crystal & space group & case & method & remark & result & experiment \\
\hline
Fe5IrSi2 & P-4m2 & - & r2SCAN & - & G 64 GPa & - \\
RuN2 & Pnnm & - & r2SCAN & - & ω_max 1046 cm^-1; mean vibrational frequency 467 cm^-1; Debye characteristic temperature from the first moment of the phonon spectrum 896 K; largest phonon band gap 194 cm^-1; ZPVE 86.9 meV atom⁻¹; c_v at 298 K 0.385 J g⁻¹ K⁻¹ & - \\
Ce3ReN6 & Cmc21 & - & r2SCAN & - & electric field gradient V_zz at Re -28.2 ×10²¹ V/m²; Re quadrupolar asymmetry parameter η_Q 0.17; magnitude of the Re quadrupole coupling constant 1324 MHz; position of the highest-frequency peak in the rhenium NQR spectrum 395 MHz & - \\
molybdenum disilicide & Cmcm & - & vdW-DF2 & - & mean atomic volume 14.8 Å^3/atom & MoSi2 (I4/mmm): volume = 13.42 Å³/atom (diffraction) \\
KEu(SO4)2·H2O & P21/c & - & r2SCAN & - & m_e* (DOS) 13 m_e; effective density of states at the conduction band edge at 300 K 1.2e+21 cm^-3; energy separation to the next conduction band of the same spin 0.00 eV; E_CBM(opposite spin) − E_CBM 3.95 eV; m_h* 16 m_e; m_h* (DOS) 7.0 m_e & - \\
alpha-alumina & R-3c & Ga-C pair (GaAl–CAl) & HSE06 & C_Al–Ga_Al(-4) has rearranged away from the named sites; the host may rearrange around C_Al–Ga_Al(-4); C_Al–Ga_Al(-4) may not be converged; C_Al–Ga_Al(-5) can rearrange into a lower defect; C_Al–Ga_Al(-5) has rearranged away from the named sites; the host may rearrange around C_Al–Ga_Al(-5); some electrons of C_Al–Ga_Al(-5) may be the host's own; C_Al–Ga_Al(-5) may not be converged & E(4-/5-) - E_VBM 7.91 eV; E_CBM - E(4-/5-) 0.19 eV & - \\
Pt5InP & P4/mmm & - & HSE06 & - & formation enthalpy -0.64 eV per atom & - \\
Pb2La2O7 & Fd-3m & - & r2SCAN & no self-trapped carrier was found & E_ST (electron) 0.00 eV & - \\